Simulation summary

## BiRuSe (P21/c, No. 14)
r2SCAN with HSE06 band edges results
p type limit above valence band: -0.11 eV
n type limit below conduction band: -0.59 eV

## Hf2Ag (I4/mmm, No. 139)
PBEsol+SOC results
superconducting temperature at other mu star (0.10): 0.00 K
superconducting temperature at other mu star (0.16): 0.00 K

## CsNaLa2O4 (P-6m2, No. 187)
PET-OMat-S+D3(BJ) (machine-learned potential) results
lowest optical phonon at the zone centre (negative if imaginary): 20.64 cm⁻¹

## Ti3Ta2Al3 (Immm)
r2SCAN meta-GGA results
states at the Fermi level per eV per atom of its element (Ti 3d): 1.06
states at the Fermi level per eV per atom of its element (Ta 5d): 0.74
states at the Fermi level per eV per atom of its element (Al 3p): 0.18

## Nb12PtSn3 (Pmmm, No. 47)
r2SCAN meta-GGA results
elastic constant (C11): 305 GPa
elastic constant (C12): 122 GPa
elastic constant (C13): 111 GPa
elastic constant (C22): 307 GPa
elastic constant (C23): 116 GPa
elastic constant (C33): 312 GPa

## V11Rh (Immm)
r2SCAN meta-GGA results
nearest neighbours (V–V): 2.51 Å
nearest neighbours (V–Rh): 2.59 Å

## wurtzite aluminum nitride (P63mc, No. 186), Ca_Al–Mg_Al complex
HSE06 hybrid DFT results
remark: shallow levels aren't counted
highest stable charge: 1 e
lowest stable charge: -2 e

## Pd5Sn (C2/m)
r2SCAN meta-GGA results
formation energy: -0.37 eV/atom

## NaCl-type zinc sulphide
DFT-LDA results
density of states within about 0.2 eV of the Fermi level: 0.253 states/eV per atom
mean Fermi velocity: 3.928 10⁵ m/s
shear modulus (Hill average): 55.24 GPa
Young's modulus (Hill average): 141.9 GPa
elastic constant C11: 179.9 GPa
elastic constant C12: 74.67 GPa
observed: ZnS (F-43m): shear modulus 31.5 GPa (295 K, Voigt-Reuss-Hill average of measured elastic constants), Young's modulus 74 GPa (polycrystal, standard CVD)

## CdC5ONH5Cl2 (C2/c, No. 15), conduction-band electrons
r2SCAN+SOC results
highest power factor over relaxation time (300 K): 8.2 ×10¹⁰ W/(m K² s)
highest power factor over relaxation time (600 K): 11 ×10¹⁰ W/(m K² s)
highest power factor over relaxation time (900 K): 10 ×10¹⁰ W/(m K² s)

## HfZrAs2 (P63mc, No. 186)
r2SCAN meta-GGA results
unscreened plasma energy of free electrons: 3.02 eV
least unscreened plasma energy over polarisations: 2.33 eV
lowest plasmon: 18.91 eV
plasmonic quality −ε1/ε2 at 633 nm: 0.16
sunlight absorbed by an opaque piece: 46 %
daylight through a 10 nm film: 33 %

## Ba3Lu4O9 (R3), at 300 K
r2SCAN meta-GGA results
frequency below which heat is carried (50%): 49 cm-1
frequency below which heat is carried (90%): 236 cm-1

## junction between ZnCdSe (62.5% Zn) and MgSSe (62.5% Se), pseudomorphic on Zn0.625Cd0.375Se(001)
HSE06+SOC results
electron barrier from the first layer into the second: 0.853 eV
hole barrier from the first layer into the second: 1.04 eV
computed first layer's gap: 1.85 eV
computed second layer's gap: 3.74 eV

## TaNiIrAl (I-4m2, No. 119)
r2SCAN meta-GGA results
magnetisation: 0.21 T
spin polarisation at Fermi level: -59 %

## amorphous-SiO2/mostly crystalline HfO2 interface with an oxide layer of Sr and Lu in a 75:25 ratio
r2SCAN meta-GGA results
remark: a learned potential made the glass
threshold shift: -1.041 V
added thickness: 2.525 Å
energy per cation from its crystalline oxide: -0.833 eV

## Mg4SnSe5 (R-3m)
r2SCAN meta-GGA results
lattice constant a: 3.935 Å
lattice constant c: 48.90 Å
density: 4.639 g/cm³
mean distance to the nearest neighbour: 2.772 Å
shortest distance from Sn to its first shell of neighbours: 2.985 Å
longest distance from Sn to its first shell of neighbours: 2.985 Å

## Fe6GaGe (Fm-3m, No. 225)
r2SCAN meta-GGA results
bulk modulus: 157 GPa

## BaY2Si2O7F2 (P-1, No. 2)
r2SCAN meta-GGA results
electrons per atom (filled shells, O 2p): 5.1
band centre from the valence band top (filled shells, O 2p): -2.32 eV
electrons per atom (filled shells, F 2p): 5.6
band centre from the valence band top (filled shells, F 2p): -3.05 eV

## Ti2TaAu (P4/mmm, No. 123)
r2SCAN meta-GGA results
permittivity at 633 nm (ε1): -3.7
permittivity at 633 nm (ε2): 20

## Ta2RhPt6 (C2/m, No. 12)
r2SCAN meta-GGA results
field gradient Vzz (Ta): -5.00 ×10²¹ V/m²
quadrupole coupling size (Ta): 383 MHz
highest NQR line (Ta): 76.2 MHz
field gradient Vzz (Rh): -7.22 ×10²¹ V/m²
field gradient's asymmetry (Rh): 0.26

## C10H15CaNO9P2 (P-1)
r2SCAN+rVV10 results
elastic constant (C44): 4.1 GPa
elastic constant (C55): 26.6 GPa
elastic constant (C66): 9.7 GPa
elastic constant (C14): -2.7 GPa
elastic constant (C15): 15.1 GPa
elastic constant (C16): -3.1 GPa

## rhombohedral alite (tricalcium silicate), at 600 K
r2SCAN meta-GGA results
lattice thermal conductivity (a): 1.8 W/(m K)
lattice thermal conductivity (b): 1.8 W/(m K)
lattice thermal conductivity (c): 1.6 W/(m K)

## Ca54B24Si15Zr7 amorphous alloy
r2SCAN meta-GGA results
remark: a learned potential made the glass
Kubo-Greenwood resistivity at 300 K: 329 μΩ cm

## LaGdO2I2 (P4mm, No. 99)
r2SCAN+rVV10 results
electrons per atom (filled shells, La 5d): 1.4
band centre from the valence band top (filled shells, La 5d): -2.74 eV
electrons per atom (filled shells, La 4f): 0.2
band centre from the valence band top (filled shells, La 4f): -1.81 eV
electrons per atom (filled shells, Gd 5d): 1.3
band centre from the valence band top (filled shells, Gd 5d): -2.69 eV